Computed values

According to DFT-r2SCAN, CaNi2Zn3 (P6/mmm, hexagonal) has a rigidity modulus of 40 GPa and a Young's modulus of 105 GPa.
At the DFT-r2SCAN level, YMn6Si6 (P6/mmm) shows a rigidity modulus of 120 GPa, a Young's modulus of 287 GPa, a transverse contraction ratio of 0.19, a crystallographic density Dx of 5.59 g cm⁻³, a bulk modulus of 156 GPa and an elastic anisotropy index Aᵁ of 0.11.
According to DFT-r2SCAN, reidite (ZrSiO4) (I41/a, tetragonal) has a rigidity modulus of 115 GPa and a Young's modulus of 298 GPa. In experiments on ZrSiO4 (zircon, I41/amd), the shear modulus is 98.5 GPa (293 K, resonant ultrasound spectroscopy) and the Young's modulus is 210 GPa (ceramic, sintered, 5-15% porosity).
At the r²SCAN+rVV10 level, Ba6Si2OS (C2/m, monoclinic) shows a rigidity modulus of 13 GPa and a Young's modulus of 35 GPa.